In the gas phase, Te has an electron affinity of 1.97 eV as a free atom.

In the gas phase, I has an electron affinity of 3.06 eV as a free atom.

The electron affinity of Xe is not positive, as its atom forms no stable anion.

The electron affinity of Cs is 0.47 eV.

The measured electron affinity of Ba is 0.14 eV.

The electron affinity of La is 0.56 eV.

The element Ce has an electron affinity of 0.60 eV.

What is the electron affinity of Pr? It is 0.11 eV.

The electron affinity of the Nd atom is 0.097 eV.

What is the electron affinity of Eu? It is 0.12 eV.